Pb2FePuO8 (Cmmm) was studied in hybrid DFT (HSE06), where its calculated band gap equals 2.29 eV.

Within hybrid DFT (HSE06), Cu$_{2}$MnHfS$_{4}$ (I$\bar{4}$2m, #121) is found to have a calculated band gap of 2.67 eV.

AuAl$_{6}$Si$_{2}$ (P$\bar{6}$2m, #189) was studied in hybrid DFT (HSE06), where its calculated band gap equals 0.00 eV.

Within hybrid DFT (HSE06), YPS (Pnma) is found to have a calculated band gap of 0.86 eV.

Within hybrid DFT (HSE06), a configurationally random alloy of Sr$_{0.1}$Ca$_{0.9}$WO$_{4}$ (I4$_{1}$/a, #88) is found to have a calculated band gap of 5.74 eV.

V$_{3}$RuNi$_{3}$Si$_{5}$ (R3m, #160) was studied in BEEF-vdW, where its calculated band gap equals 0.00 eV.

Within HISS, a (100) film of Fe2Pt2Ni5 (about 12 Å thick (on the ordered crystal's own axes)) is found to have a calculated band gap of 0.00 eV.

Within HSE12s, Cd$_{4}$BeSeTe$_{4}$ (R3m, #160) is found to have a calculated band gap of 1.44 eV.

Within DD-RSH-CAM with spin-orbit coupling, zero-dimensional perovskite Cs$_{4}$PbBr$_{6}$ (geometry: r2SCAN-rVV10) is found to have a calculated band gap of 5.45 eV. Experiment gives Cs4PbBr6 (R-3c) an optical gap of 3.6 eV (powder, 295 K, diffuse reflectance).

LaInF6 (R-3) was studied in hybrid DFT (HSE06), where its calculated band gap equals 8.12 eV.

A configurationally random alloy of In$_{0.378}$Al$_{0.622}$As (F$\bar{4}$3m, #216) was studied in hybrid DFT (HSE06), where its calculated band gap equals 1.86 eV.

Within hybrid DFT (HSE06), ordered Mg$_{0.5}$Cd$_{0.5}$O (R$\bar{3}$m, #166) is found to have a calculated band gap of 2.93 eV.

Y8GeSi3Te4 (R-3m) was studied in hybrid DFT (HSE06), where its calculated band gap equals 0.00 eV.

Within DFT (PBEsol), C15 NbCo2 (Fd-3m) (+1% biaxial strain in the (001) plane) is found to have a calculated band gap of 0.00 eV. Experiment gives unstrained NbCo2 (MgCu2 type, Fd-3m) a band gap of 0 eV (a metal, no gap).

Pb$_{5}$SnS$_{4}$Se$_{2}$ (P$\bar{3}$m1, #164) ((11$\bar{2}$0)-plane biaxial strain: +1.2%) was studied in LC-ωPBE, where its calculated band gap equals 4.29 eV.

Within SCAN0, orthorhombic antiperovskite Sr$_{3}$SiO ((001)-plane biaxial strain: +2.4%) is found to have a calculated band gap of 1.64 eV. As measured, Sr3SiO (Pnma) has an optical gap of 0.84 eV (from a Tauc plot for a direct gap, at room temperature, by diffuse reflectance, on a pressed powder).